tetragonal Fe$_{2}$CaP$_{2}$ (I4/mmm) | r2SCAN meta-GGA | bulk modulus 61 GPa
LaMg2Si2 (P4/mmm) | r2SCAN meta-GGA | bulk modulus 69 GPa
monoclinic InNaI$_{4}$ (P2$_{1}$/c) | r²SCAN+rVV10 | bulk modulus 10 GPa
orthorhombic AlPtPr (Pnma) | r2SCAN meta-GGA | bulk modulus 106 GPa
tetragonal PtW (P4/nmm) | DFT (PBEsol) | bulk modulus 298 GPa
tetragonal GaPt$_{5}$Mn (P4/mmm) | r2SCAN meta-GGA | bulk modulus 196 GPa
orthorhombic Pd$_{2}$Ir$_{5}$W (Fmmm) | MACE-MPA-0 (machine-learned potential) | bulk modulus 306 GPa
orthorhombic CdPtEu (Pnma) | r2SCAN meta-GGA | bulk modulus 76 GPa
fluorite-type Al2Cu (Fm-3m) | r2SCAN meta-GGA | bulk modulus 106 GPa [experimental value: Al2Cu (I4/mcm): bulk modulus 117 GPa (powder, equation of state fit)]
trigonal SnTi$_{2}$Hf$_{3}$B$_{8}$ (P3m1) | DFT (PBEsol) | bulk modulus 219 GPa
La3MoO6 (R-3) | r²SCAN+U | bulk modulus 124 GPa
cubic GaIrFeHf (F-43m) | r2SCAN meta-GGA | bulk modulus 189 GPa
orthorhombic NiHfAs (Pnma) | r2SCAN meta-GGA | bulk modulus 179 GPa
orthorhombic VTiB$_{3}$ (Cmcm) | r2SCAN meta-GGA | bulk modulus 272 GPa
orthorhombic PtIrCa (Imma) | r2SCAN meta-GGA | bulk modulus 166 GPa
tetragonal ZnPt$_{2}$MgBa (I-4m2) | r2SCAN meta-GGA | bulk modulus 79 GPa
tetragonal InMgZr$_{2}$ (I4/mmm) | MACE-MPA-0 (machine-learned potential) | bulk modulus 85 GPa
monoclinic ZnSbO$_{3}$F (Cm) | r²SCAN+rVV10 | bulk modulus 178 GPa
cubic CdNiCoMn (F-43m) | PET-OMat-S (machine-learned potential) | bulk modulus 137 GPa
triclinic HgCd$_{2}$SSe$_{2}$ (P1) | MACE-MPA-0 (machine-learned potential) | bulk modulus 42 GPa
trigonal Mg$_{2}$CaSbAs (P3m1) | r2SCAN meta-GGA | bulk modulus 49 GPa
rhombohedral Au$_{4}$MgSc$_{3}$ (R-3m) | r2SCAN meta-GGA | bulk modulus 106 GPa
orthorhombic Zn$_{2}$Ni$_{3}$Ge (Cmmm) | r2SCAN meta-GGA | bulk modulus 167 GPa
orthorhombic Bi$_{2}$MgSrBa (Cmc2$_{1}$) | r²SCAN+rVV10 | bulk modulus 31 GPa